Computed values

Compound & Space group & System & Theory & Remark & Result & experimental value \\
\hline
CdBeTe2 & I-42d & Cd vacancy & r2SCAN+rVV10 with HSE06 band edges & - & double acceptor level (-1/-2) above Ev 0.87 eV; double acceptor level (-1/-2) below Ec 1.86 eV & - \\
CeO2(111)/cubic C(111) stack & - & - & r2SCAN+rVV10 & - & shortest interfacial contact distance 1.42 Å & - \\
ZrRu2Sn & Fm-3m & +0.5% biaxial strain in the (001) plane & r2SCAN meta-GGA & without LO-TO splitting & maximum zone-center phonon frequency (no LO-TO splitting) 215 1/cm & - \\
La3Ru2Sn2 & Immm & - & r2SCAN meta-GGA & - & product of resistivity and electron mean free path along the least favourable axis 42.7 ×10⁻¹⁶ Ω m² & - \\
YNi4Pt & Cmmm & - & r2SCAN meta-GGA & - & density of states at the Fermi level 0.70 per eV per atom & - \\
CrPt5As & P4/mmm & Al_Pt (12-fold site), 1 in 20 & DFT (PBEsol) & - & DOS within ~0.4 eV of EF 0.754 states/eV per atom; DOS spin polarization near EF 59.18 %; total magnetization of the cell 13.23 Bohr magnetons; maximum spin magnetic moment on a single atom 2.914 Bohr magnetons & - \\
K3Cu3As2 & R-3m & - & r2SCAN + SOC & The undoped crystal's own electrons and holes change the coefficient by 10 μV/K or more up to 10¹⁸ per cm³ at 900 K, and the second set's often at heavier doping and lower temperature too. Those values hang on the gap, and on giving electrons and holes the same relaxation time. r2SCAN usually makes a gap too narrow. HSE06 gives these bands a gap of 2.04 eV & intrinsic carrier concentration at 900 K 4.2e+16 cm⁻³ & - \\
BaLa4O6 & Cmcm & - & r2SCAN meta-GGA & - & ρ 6.65 g/cm³; signed distance to the hull of all other phases (positive above) 106 meV atom⁻¹; cohesive energy 6.41 eV atom⁻¹; DOS at EF 0.23 per eV per atom & - \\
AlN & Fm-3m & S on N's site & r2SCAN with HSE06 band edges & - & zero-phonon line (ZPL) for hole capture at q = 0 5.52 eV; dFC (hole capture, initial charge state 0) 0.50 eV; average phonon energy for hole capture in charge state 0 97 meV; S (Huang–Rhys, lower bound) for h⁺ capture at q = 0 5.2; classical barrier height Eb for nonradiative h⁺ capture at q = 0 12.51 eV; PL peak position for radiative hole capture by the 0 charge state 5.01 eV & - \\
UCo2Ga & P63/mmc & - & r2SCAN meta-GGA & - & maximum local moment m_max 1.73 Bohr magnetons; μ_0M_s 0.06 T; magnitude of the spin polarization at the Fermi level 52 % & - \\
ThS2 & P4/nmm & - & PET-OMat-S (machine-learned potential) & - & atomic volume 23 Å3/atom & ThS2 (Pnma): volume = 22.29 Å³/atom (diffraction) \\
Ba3Cr2WO9 & P63/mmc & at 600 K & r2SCAN+U & - & κL 3.3 W/(m·K); κL (isotopically pure) 3.4 W/(m·K); lattice thermal conductivity of a polycrystal with 100 nm grains 2.5 W/(m·K); phonon thermal diffusivity Dph 1.1 mm²/s; heat capacity at constant volume (Cv) 2.93 MJ/(m³ K); heat-capacity-weighted anharmonic phonon linewidth as a percentage of frequency 2.7 & - \\